Simulation summary

According to r2SCAN+D4, NbMoSe (P4/nmm) has a volume of 18.6 Å^3/atom.

According to r²SCAN, triclinic LaBi(BO3)2 (P1) has a volume of 13.0 Å^3/atom.

At the GGA-PBE level, CrB3O6 (Fdd2) shows a volume of 8.6 Å^3/atom.

According to PBE+D4, zinc-blende aluminium arsenide (F-43m) ((110)-plane biaxial strain: -2.4%) has a volume of 22.0 Å^3/atom. Measurements on unstrained AlAs (F-43m) find a volume of 22.67 Å³/atom (diffraction).

At the PET-OMAD-S (machine-learned potential) level, Cu2Sb (P4/nmm) shows a volume of 15.8 Å^3/atom. As measured, Cu2Sb (P4/nmm) has a volume of 16.28 Å³/atom (diffraction).

At the LDA level, monoclinic AlBN2 (Cm) shows a volume of 8.8 Å^3/atom.

At the PET-MAD-S 1.6 (machine-learned potential) level, cubic zinc monoxide (ZnO) (F-43m) (-2.4% [110] uniaxial strain) shows a volume of 11.7 Å^3/atom. In the lab, unstrained ZnO (P63mc) shows a volume of 11.90 Å³/atom (293 K, diffraction).

At the GGA-PBE level, rock-salt calcium monosulfide (Fm-3m) shows a volume of 23.5 Å^3/atom. As measured, it has a volume of 23.03 Å³/atom (diffraction).

At the GGA-PBEsol level, orthorhombic niobium(IV) oxide (NbO2) (Pbcn) shows a volume of 11.6 Å^3/atom. When NbO2 (I41/a) is measured, the volume is 11.72 Å³/atom (diffraction).

At the r²SCAN level, TlRu(SO4)2 (C2/m) shows a volume of 14.4 Å^3/atom.

According to PET-OMat-S (machine-learned potential), orthorhombic Si7C3 (Imm2) (P = 8 GPa) has a volume of 13.6 Å^3/atom.

According to GGA-PBE, orthorhombic MgIn3 (Pmmn) has a volume of 25.8 Å^3/atom.

According to r2SCAN+D4, SOCl2 (P21/c) has a volume of 23.8 Å^3/atom.

According to GGA-PBEsol, lithium niobite (LiNbO2) (P = 4 GPa) has a volume of 9.2 Å^3/atom. In the lab, LiNbO2 (P63/mmc) at ambient pressure shows a volume of 9.66 Å³/atom (diffraction).

According to r2SCAN+rVV10, hexagonal LiBeAs (P63/mmc) has a volume of 15.4 Å^3/atom. When LiBeAs (P4/nmm) is measured, the volume is 14.57 Å³/atom (diffraction).

According to SevenNet-0 (machine-learned potential), trigonal BaAlGeH (P3m1) (+0.8% [0001] uniaxial strain) has a volume of 22.2 Å^3/atom. In experiments on unstrained BaAlGeH (P3m1), the volume is 21.32 Å³/atom (300 K, diffraction).

At the r²SCAN level, Ru3Cu (P-6m2) shows a volume of 13.2 Å^3/atom.

At the PET-OMAD-S (machine-learned potential) level, rhombohedral YMg2B6 (R-3m) shows a volume of 10.4 Å^3/atom.

At the GGA-PBEsol level, rhombohedral AcIF2 (R-3m) shows a volume of 23.9 Å^3/atom.

According to GGA-PBE, Li2B2S5 (Cmcm) has a volume of 20.6 Å^3/atom. When it is measured, the volume is 19.45 Å³/atom (diffraction).

At the r²SCAN level, cubic ScNi4Cd (F-43m) shows a volume of 13.2 Å^3/atom.

At the RPBE level, monoclinic Pd2PtNi3Ge2Si (Pm) shows a volume of 14.1 Å^3/atom.

At the r²SCAN level, cubic Fe11Co3Pt2 (Pm-3m) shows a volume of 12.3 Å^3/atom.

At the GGA-PBE level, face-centered cubic lanthanum metal ((001)-plane biaxial strain: +1%) shows a volume of 37.2 Å^3/atom. Experimentally, unstrained La (Fm-3m) has a volume of 37.30 Å³/atom (diffraction).

At the r2SCAN+rVV10 level, rhombohedral sodium metatantalate (NaTaO3) (R3m) shows a volume of 12.2 Å^3/atom. As measured, NaTaO3 (Pnma) has a volume of 11.74 Å³/atom (diffraction).

At the PET-OMat-S (machine-learned potential) level, cubic strontium difluoride ((001)-plane biaxial strain: -2.4%) shows a volume of 16.3 Å^3/atom. When unstrained SrF2 (Fm-3m) is measured, the volume is 15.54 Å³/atom (diffraction).

At the r²SCAN level, orthorhombic SrInGa (Pnma) shows a volume of 26.7 Å^3/atom.

At the HSEsol level, TlGeBr3 (Pm-3m) shows a volume of 31.5 Å^3/atom.

According to MS2, ReO3-type scandium(III) fluoride has a volume of 16.6 Å^3/atom. When it is measured, the volume is 16.15 Å³/atom (300 K, diffraction).

At the r²SCAN level, orthorhombic NpFeB4 (Pbam) shows a volume of 9.7 Å^3/atom.

According to r²SCAN, trigonal Mo2B7 (P-3m1) has a volume of 8.4 Å^3/atom.

According to GGA-PBE, monoclinic ordered Ta0.5Nb0.5Se3 (P21/m) has a volume of 23.7 Å^3/atom.